Calculated properties

compound, symmetry, system, experimental value, functional, remark, calculated bandgap energy [eV]
Cd3Zr2O7, No. 36, -, -, HSE06, -, 3.56
MnI2·2H2O, No. 12, -, -, r²SCAN+U+rVV10, -, 3.66
TiPdCu2, No. 59, -, -, GGA-PBEsol, -, 0.00
Li2GeO3, Cmc21, -, optical gap 6.0 eV, HSE06+D3, -, 5.84
ErS2, No. 14, -, -, HSE06, 4f levels left out, 1.09
Na3Ag3As2, R-3m, on the lattice of Na3Ag3Sb2, -, HSE06, -, 1.00
rock-salt ZnO, No. 225, -0.75% strain applied along the [001] axis, "unstrained ZnO (hexagonal): band gap 3.3 eV (4 K, direct)", QSGW, -, 3.79
Sc2Si4O11, P-1, "+1.6% uniaxial strain along [100], other dimensions held", -, HSE06+D3(BJ), -, 6.02
LiSrAgGeS4, I-4, -, -, HSE06, -, 2.44
Ag3SiSe4, Pmn21, -, -, HSE06, -, 0.00
TiPdNi4, No. 216, -1.2% strain applied along the [001] axis, -, r²SCAN, -, 0.00
Bi3CuS5, No. 12, -, -, HSE06, -, 0.73